DFT results

* In2ZrF6 (space group P-3m1): r2SCAN + SOC spin splitting ΔEVB 0.00 meV, valence-band spin-splitting coefficient α 0.00 eV Å, conduction-band spin splitting Δc 0.00 meV, coefficient α of the linear-in-k spin splitting in the conduction band 0.00 eV Å
* Sr2La2CoTe2O12 (space group R-3): PBEsol+SOC maximum atom-resolved spin moment 2.547 μ_B, largest orbital moment magnitude on any atom 0.159 μ_B
* Ga7AlAs8 (space group F-43m, #216): DFT (r2SCAN) Pugh's ratio B/G 1.54, compressional wave velocity 5.17 km s⁻¹, shear wave velocity 3.05 km s⁻¹, average sound velocity 3.38 km s⁻¹, Debye temperature 355 K, minimum phonon thermal conductivity 0.78 W/m·K
* RbGa(SeO3)(SeO4) (space group R-3m, #166): hybrid DFT (HSE06) theoretical electronic band gap 4.46 eV
* Gd3YV4O16 (space group C222, #21): DFT (r2SCAN) density 5.18 g/cm^3, energy relative to the most stable decomposition products 1 meV/atom, atomisation energy per atom 6.61 eV/atom
* BiSCl (space group P2_1/m, #11): r2SCAN+rVV10 average volume per atom 28.2 Å³/atom [experiment: BiSCl (Pnma): volume 25.33 Å³/atom (diffraction)]
* Pnma CaTiO3(001) on P-43m Cu3TaS4(110): r2SCAN+rVV10 with HSE06 band edges valence band offset (CaTiO3 relative to Cu3TaS4) -1.92 eV, conduction band offset (CaTiO3 relative to Cu3TaS4) -0.84 eV
* SrNiGe (space group Pnma): DFT (r2SCAN) Drude plasma frequency 2.5 eV, r.m.s. band velocity at the Fermi level 0.31 ×10⁶ m/s, ω_log 13 meV, ħω̄_2 16 meV, product λ⟨ω²⟩ of electron-phonon coupling strength and mean-square phonon energy 86 meV², phonon energy ħω where cumulative λ(ω) reaches λ/2 12 meV
* Al4GaP3Se3 (space group Pmm2, #25): DFT-PBEsol conduction-band effective mass 0.40 m_e
* NaBr·2H2O (space group P2_1/c, #14): r2SCAN+rVV10 oxygen 2p occupation number per atom 5.0, occupied O 2p band center relative to the valence band maximum -3.74 eV, hydrogen 1s occupation number per atom 0.4, occupied H 1s band center relative to the valence band maximum -6.55 eV, bromine 4p occupation number per atom 5.7, occupied Br 4p band center relative to the valence band maximum -0.39 eV
* Mg3MnN3 (space group P6_3/mmc, #194): DFT (r2SCAN) average volume per atom 12.5 Å³/atom
* PdIn (space group P2_13, #198), (001) face, 10.4 Å thick film: TM theoretical electronic band gap 0.00 eV [experiment: bulk PdIn (B2, Pm-3m): band gap 0 eV (a metal, no gap)]
* BaCu4As3 (space group P4/mmm): DFT (r2SCAN) elastic constant C11 144 GPa, elastic constant C12 30.3 GPa, elastic constant C13 56.5 GPa, elastic constant C33 91.7 GPa, elastic constant C44 24.3 GPa, elastic constant C66 17.9 GPa
* ZnSnP2 (space group P-4m2, #115): DFT (r2SCAN) ⟨q_Bader⟩(Zn) 0.66 e, ⟨q_Bader⟩(Sn) 1.04 e, ⟨q_Bader⟩(P) -0.85 e
* Pna2_1 MgGeN2(010) grown on P6_3mc ZnO(11-20): r2SCAN+rVV10 work of separation (WoS) 3.32 J/m^2, minimum distance across the interface d_min 1.88 angstrom, interface dipole -0.370 eV
* CuAu2F12 (space group C2/c, #15): r2SCAN+U ⟨q_Bader⟩(Cu) 1.52 e, ⟨q_Bader⟩(Au) 2.21 e, ⟨q_Bader⟩(F) -0.49 e
* Pd4Ag (space group Immm, #71): DFT (r2SCAN) magnetic polarization J 0.18 T, DOS spin polarization at EF -63 %
* full-Heusler YPd2Sb, (100) face, top layer 2 Pd, then YSb and, on the other side, top layer YSb, then 2 Pd: DFT (r2SCAN) average surface energy 1.05 J/m^2, tensile surface stress averaged over both faces and all in-plane directions 0.7 N/m
* Ge3Si (space group P-4m2, #115), (101) face, top layer GeSi, then 2 Ge, from the bulk band edges: hybrid DFT (HSE06) surface ionisation energy 5.07 eV
* Gd5As2O10I (space group C2/m, #12), 600 K: DFT (r2SCAN) lattice thermal conductivity 1.5 W/m·K, isotopically pure lattice thermal conductivity 1.5 W/m·K, lattice thermal conductivity κL for 100 nm grains 1.4 W/m·K, lattice thermal diffusivity 0.59 mm²/s, isochoric heat capacity Cv 2.53 MJ/(m³ K), anharmonic phonon line width in % of frequency (heat-capacity-weighted average) 6.7
* PdAl (space group R-3, #148): DFT (r2SCAN) intraband plasma frequency 3.00 eV, root-mean-square Fermi velocity 5.03 ×10⁵ m/s, product of electrical resistivity ρ and carrier mean free path λ 29.8 ×10⁻¹⁶ Ω m², ωp,min 2.57 eV, plasma frequency along the direction where it is highest 3.71 eV, ρ × λ (best axis) 19.7 ×10⁻¹⁶ Ω m²
* La2Re3O9 (space group Imma, #74): hybrid DFT (HSE06) theoretical electronic band gap 2.29 eV
* CoSb2O4 (space group P42/mbc): DFT (r2SCAN) bulk modulus 59 GPa
* In5Bi3 (space group Cmmm, #65): r2SCAN+rVV10 imaginary part of the interband dielectric function at 0.5 eV 197, imaginary part of the interband dielectric function at 0.75 eV 112, imaginary part of the interband dielectric function at 1 eV 74, imaginary part of the interband dielectric function at 1.25 eV 53, imaginary part of the interband dielectric function at 1.5 eV 36, imaginary part of the interband dielectric function at 2 eV 23